Calculated properties

Q: What does vdW-DF2 give for Tl2CdCl4 in I4/mmm?
A: The C33 is 41.76 GPa, the C44 is 2.29 GPa and the polycrystalline Poisson's ratio ν (Hill average) is 0.384.

Q: What does GGA-PBEsol give for Ti2HfC2N in I4mm?
A: The C33 is 593.9 GPa, the C44 is 188.7 GPa, the direction-averaged Drude plasma frequency is 5.032 eV, the ωp (basal plane) is 4.916 eV, the Drude ħω_p (c-axis component) is 5.258 eV and the directionally averaged resistivity–mean free path product is 12.41 10⁻¹⁶ Ω m².

Task: estimate the GGA-PBEsol result for Hf2WCN2 in P3m1.
Answer: C33 766.1 GPa, C44 139.7 GPa, direction-averaged Drude plasma frequency 3.879 eV, ωp (basal plane) 4.549 eV, Drude ħω_p (c-axis component) 1.936 eV and directionally averaged resistivity–mean free path product 12.03 10⁻¹⁶ Ω m²

Q: What does GGA-PBEsol give for BaGaGeH in P3m1?
A: The C33 is 62.61 GPa, the C44 is 43.63 GPa, the polycrystalline Poisson's ratio ν (Hill average) is 0.187, the longitudinal wave speed cL in a polycrystal is 4.212 km/s, the S-wave velocity of the polycrystalline material is 2.614 km/s and the θD from the mean sound velocity is 313.9 K.

Task: estimate the r²SCAN result for Nb3MoN4 in P-6m2.
Answer: C33 651.5 GPa, C44 165.0 GPa, polycrystalline Poisson's ratio ν (Hill average) 0.263, longitudinal wave speed cL in a polycrystal 8.351 km/s, S-wave velocity of the polycrystalline material 4.736 km/s and θD from the mean sound velocity 715.9 K

Q: What does GGA-PBEsol give for CuAu-ordered Ga0.5Al0.5N (under biaxial strain of +2.4% in the (001) plane)?
A: The C33 is 228.5 GPa, the C44 is 161.2 GPa, the strain-induced change in total energy is 9.627 meV/atom, the mean biaxial stress (tension positive) is 5.772 GPa, the polycrystalline Poisson's ratio ν (Hill average) is 0.247 and the longitudinal wave speed cL in a polycrystal is 8.343 km/s.

Task: estimate the GGA-PBEsol result for ZrNi2Si2 in I4/mmm.
Answer: C33 292.5 GPa, C44 102.6 GPa, polycrystalline Poisson's ratio ν (Hill average) 0.296, longitudinal wave speed cL in a polycrystal 6.784 km/s, S-wave velocity of the polycrystalline material 3.651 km/s and θD from the mean sound velocity 510.6 K

Q: What does GGA-PBEsol give for KAsF6 in R-3m?
A: The C33 is 37.63 GPa, the C44 is 6.99 GPa, the polycrystalline Poisson's ratio ν (Hill average) is 0.313, the longitudinal wave speed cL in a polycrystal is 2.970 km/s, the S-wave velocity of the polycrystalline material is 1.548 km/s and the θD from the mean sound velocity is 211.8 K.

Q: What does r²SCAN give for HfMo3N4 in P-6m2?
A: The C33 is 541.8 GPa, the C44 is 111.8 GPa, the polycrystalline Poisson's ratio ν (Hill average) is 0.307, the longitudinal wave speed cL in a polycrystal is 7.085 km/s, the S-wave velocity of the polycrystalline material is 3.740 km/s and the θD from the mean sound velocity is 570.0 K.

In experiments on GaN (P63mc), the C33 is 379 GPa (wurtzite), the C44 is 105 GPa (wurtzite), the Poisson's ratio is 0.183 (298 K), the Vickers hardness is 15.1 GPa, the longitudinal speed of sound is 8 km/s (wurtzite) and the transverse speed of sound is 4.444 km/s (single crystal, average of measured single-crystal elastic constants).
Q: What does GGA-PBEsol give for GaN?
A: The C33 is 383.1 GPa, the C44 is 92.19 GPa, the polycrystalline Poisson's ratio ν (Hill average) is 0.259, the empirically estimated Vickers hardness is 16.34 GPa, the longitudinal wave speed cL in a polycrystal is 7.375 km/s and the S-wave velocity of the polycrystalline material is 4.205 km/s.

In experiments on La2O3 (P-3m1), the Debye temperature is 433 K.
Q: What does GGA-PBEsol give for hexagonal La2O3 in P-3m1?
A: The C33 is 134.0 GPa, the C44 is 64.80 GPa, the polycrystalline Poisson's ratio ν (Hill average) is 0.341, the longitudinal wave speed cL in a polycrystal is 5.191 km/s, the S-wave velocity of the polycrystalline material is 2.549 km/s and the θD from the mean sound velocity is 338.6 K.

Q: What does DFT-LDA give for CaAgTeF in P4/nmm?
A: The C33 is 84.62 GPa, the C44 is 33.39 GPa, the polycrystalline Poisson's ratio ν (Hill average) is 0.311, the longitudinal wave speed cL in a polycrystal is 4.112 km/s, the S-wave velocity of the polycrystalline material is 2.153 km/s and the θD from the mean sound velocity is 267.8 K.

Task: estimate the GGA-PBEsol result for ZrSiC2 in P3m1 (under biaxial strain of -3% in the (0001) plane).
Answer: C33 299.5 GPa, C44 4.01 GPa, strain-induced change in total energy 17.58 meV/atom, mean biaxial stress (tension positive) -7.467 GPa and polycrystalline Poisson's ratio ν (Hill average) 0.415

Q: What does GGA-PBEsol give for NaInSe2 in R-3m?
A: The C33 is 61.08 GPa, the C44 is 22.60 GPa, the polycrystalline Poisson's ratio ν (Hill average) is 0.251, the longitudinal wave speed cL in a polycrystal is 3.825 km/s, the S-wave velocity of the polycrystalline material is 2.206 km/s and the θD from the mean sound velocity is 253.5 K.

Task: estimate the GGA-PBEsol result for ordered ZnS0.5Se0.5 in P3m1 (under biaxial strain of -0.5% in the (0001) plane).
Answer: C33 140.6 GPa, C44 25.19 GPa, strain-induced change in total energy 0.752 meV/atom, mean biaxial stress (tension positive) -0.752 GPa, polycrystalline Poisson's ratio ν (Hill average) 0.318 and longitudinal wave speed cL in a polycrystal 4.848 km/s

Q: What does GGA-PBEsol give for ScInYN3 in P3m1?
A: The C33 is 344.2 GPa, the C44 is 88.24 GPa, the polycrystalline Poisson's ratio ν (Hill average) is 0.261, the longitudinal wave speed cL in a polycrystal is 7.145 km/s, the S-wave velocity of the polycrystalline material is 4.062 km/s and the θD from the mean sound velocity is 577.3 K.

Q: What does GGA-PBEsol give for YGaN2 in P3m1?
A: The C33 is 179.3 GPa, the C44 is 30.00 GPa, the polycrystalline Poisson's ratio ν (Hill average) is 0.369, the longitudinal wave speed cL in a polycrystal is 5.813 km/s, the S-wave velocity of the polycrystalline material is 2.651 km/s and the θD from the mean sound velocity is 363.8 K.

Task: estimate the GGA-PBEsol result for YRu2Si2 in I4/mmm.
Answer: C33 242.4 GPa, C44 75.69 GPa, polycrystalline Poisson's ratio ν (Hill average) 0.283, longitudinal wave speed cL in a polycrystal 6.224 km/s, S-wave velocity of the polycrystalline material 3.422 km/s and θD from the mean sound velocity 448.2 K

Experimentally, unstrained GeO2 (P42/mnm) has a C33 of 599.4 GPa (single crystal, ultrasonics) and a C44 of 161.5 GPa (single crystal, ultrasonics). Experimentally, unstrained GeO2 (rutile, P42/mnm) has a Poisson's ratio of 0.256 (293 K, Hill average of single-crystal elastic constants, ultrasonic pulse) and a longitudinal speed of sound of 8.56 km/s (298 K).
Task: estimate the GGA-PBEsol result for rutile GeO2 in P42/mnm (-0.75% biaxial strain in the (001) plane).
Answer: C33 531.0 GPa, C44 146.1 GPa, strain-induced change in total energy 1.281 meV/atom, mean biaxial stress (tension positive) -2.806 GPa, polycrystalline Poisson's ratio ν (Hill average) 0.268 and longitudinal wave speed cL in a polycrystal 8.252 km/s

Measurements on SnS2 (P-3m1) find a C33 of 39 GPa (2H (also labelled 1T), trigonal berndtite, single crystal, 295 K, rho*v_L^2 from time-domain Brillouin scattering velocity).
Task: estimate the PBE+D3(BJ) result for 2H-SnS2 in P-3m1.
Answer: C33 31.01 GPa, C44 11.57 GPa and polycrystalline Poisson's ratio ν (Hill average) 0.235

Q: What does GGA-PBEsol give for ordered Sc0.5Ga0.5N in P3m1?
A: The C33 is 196.0 GPa, the C44 is 53.10 GPa, the polycrystalline Poisson's ratio ν (Hill average) is 0.336, the longitudinal wave speed cL in a polycrystal is 7.109 km/s, the S-wave velocity of the polycrystalline material is 3.535 km/s and the θD from the mean sound velocity is 505.1 K.

Task: estimate the GGA-PBEsol result for LaIr2Si2 in I4/mmm.
Answer: C33 230.2 GPa, C44 115.8 GPa, polycrystalline Poisson's ratio ν (Hill average) 0.232, longitudinal wave speed cL in a polycrystal 5.270 km/s, S-wave velocity of the polycrystalline material 3.114 km/s and θD from the mean sound velocity 397.6 K

Q: What does GGA-PBEsol give for TlBiS2 in R-3m?
A: The C33 is 63.54 GPa, the C44 is 31.84 GPa, the polycrystalline Poisson's ratio ν (Hill average) is 0.279, the longitudinal wave speed cL in a polycrystal is 3.260 km/s, the S-wave velocity of the polycrystalline material is 1.805 km/s and the θD from the mean sound velocity is 201.8 K.

Task: estimate the GGA-PBEsol result for Zr2NbCN2 in P-3m1.
Answer: C33 464.0 GPa, C44 209.8 GPa, direction-averaged Drude plasma frequency 5.917 eV, ωp (basal plane) 5.921 eV, Drude ħω_p (c-axis component) 5.909 eV and directionally averaged resistivity–mean free path product 10.43 10⁻¹⁶ Ω m²